{"formula": "MnFeO₂(OH)₂", "sg": "Fdd2", "case": "double counting: following, kelvin: 600", "xc": "PBEsol+DMFT at 600 K", "spectral weight on magnetic ions normalised to the total at the poorer edge of the DMFT energy gap, assigned 0 if there is no gap or a broad band sets it [%]": 27}
{"formula": "Ga₂SeS", "sg": "P3̄m1", "case": "2D slab, number of layers: 4", "xc": "PET-OMAD-S+D3(BJ) (machine-learned potential)", "cleavage energy [J/m2]": 0.4}
{"formula": "KSrSb", "sg": "P6₃/mmc", "xc": "PBE", "magnetic moment per atom [μB per atom]": 0.0}
{"formula": "NiFe", "sg": "R3̄m", "xc": "PBEsol", "magnetic moment per atom [μB per atom]": 1.6, "experimental value": "Fe0.5Ni0.5 (alloy, Fm-3m): saturation moment per atom = 1.56 μB (single crystal, 300 K, disordered, volume magnetization)"}
{"formula": "BaU2O7", "sg": "I4/mmm", "xc": "r2SCAN", "K [GPa]": 63, "elastic shear modulus [GPa]": 38, "Young's modulus (Y) [GPa]": 96}
{"formula": "Sm2O3", "sg": "C2/m", "xc": "PBE", "remark": "4f moments left out", "magnetic moment per atom [μB per atom]": 0.0}
{"formula": "PbLuCuSe₃", "sg": "Cmcm", "xc": "r2SCAN+rVV10", "density [g/cm^3]": 8.18, "E_hull (compound itself excluded from the hull) [meV/atom]": -12, "cohesive energy Ec [eV per atom]": 4.47, "experimental value": "PbLuCuSe3 (orthorhombic): density = 8.09 g/cm³ (calculated from X-ray cell)"}
{"formula": "Li₂SO₄ (lithium sulphate)", "sg": "Fddd", "xc": "PBEsol", "density [g/cm^3]": 2.59, "experimental value": "Li2SO4 (α): density = 2.21 g/cm³ (given as specific gravity)"}
{"formula": "CsKLu₂O₄", "sg": "P2/m", "xc": "r2SCAN+rVV10", "enthalpy of formation [eV per atom]": -3.0}
{"formula": "PdPt₄PbGe", "sg": "P4/mmm", "xc": "linear response in PBEsol", "electron-phonon coupling constant λ": 0.11}
{"formula": "Li2Cu2F7", "sg": "Cc", "xc": "r2SCAN", "maximum altermagnetic spin splitting [eV]": 0.45, "mean altermagnetic band splitting [eV]": 0.164, "stabilization energy of the best altermagnetic state over the best non-altermagnetic state [meV per magnetic atom]": 4.5}
{"formula": "CuScS₂", "sg": "I4̄2d", "xc": "HSEsol", "enthalpy of formation [eV per atom]": -1.4}
{"formula": "1T-niobium ditelluride", "sg": "P3̄m1", "xc": "PBEsol", "remark": "without LO-TO splitting", "maximum zone-center phonon frequency (no LO-TO splitting) [cm⁻¹]": 260, "experimental value": "NbTe2 (monoclinic distorted 1T, C2/m): highest zone-centre phonon = 254.1 cm⁻¹ (Raman spectroscopy)"}
{"formula": "SrBe₂N₂", "sg": "I4/mcm", "case": "temperature: 300", "xc": "r2SCAN", "r2SCAN Boltzmann-transport lattice thermal conductivity κl along the best-conducting direction at 300 K [W/(m K)]": 19.47, "lattice thermal conductivity along the least conductive direction at 300 K (r2SCAN) [W/(m K)]": 7.95, "lattice thermal conductivity anisotropy κ_max/κ_min at 300 K (r2SCAN)": 2.4, "average lattice thermal conductivity κL at 300 K without isotope scattering (Boltzmann transport equation, r2SCAN) [W/(m K)]": 15.71, "mean relative spectral width of the phonon modes at 300 K from Boltzmann transport theory at the r²SCAN level [%]": 1.2, "fraction of the phonon thermal conductivity carried by interband tunneling at 300 K (r2SCAN BTE) [%]": 1}
{"formula": "fcc Ir", "sg": "Fm-3m", "case": "at 12 GPa", "xc": "PBEsol", "mean density of states in a window of roughly ±0.2 eV centred on EF [states/eV per atom]": 0.873, "average electron speed at the Fermi level [10⁵ m/s]": 8.164, "G_Hill [GPa]": 269.0, "Hill Young's modulus EH [GPa]": 672.8, "single-crystal elastic constant C11 [GPa]": 730.0, "single-crystal elastic constant C12 [GPa]": 309.2, "experimental value": "Ir (Fm-3m) at ambient pressure: C12 = 242 GPa (single crystal, 300 K); Ir (fcc, Fm-3m) at ambient pressure: shear modulus = 210 GPa, Young's modulus = 524 GPa, C11 = 580 GPa (298 K)"}
{"formula": "Ge₂MoSe₂F₄", "sg": "P6̄m2", "xc": "HSE06", "theoretical energy gap [eV]": 1.4}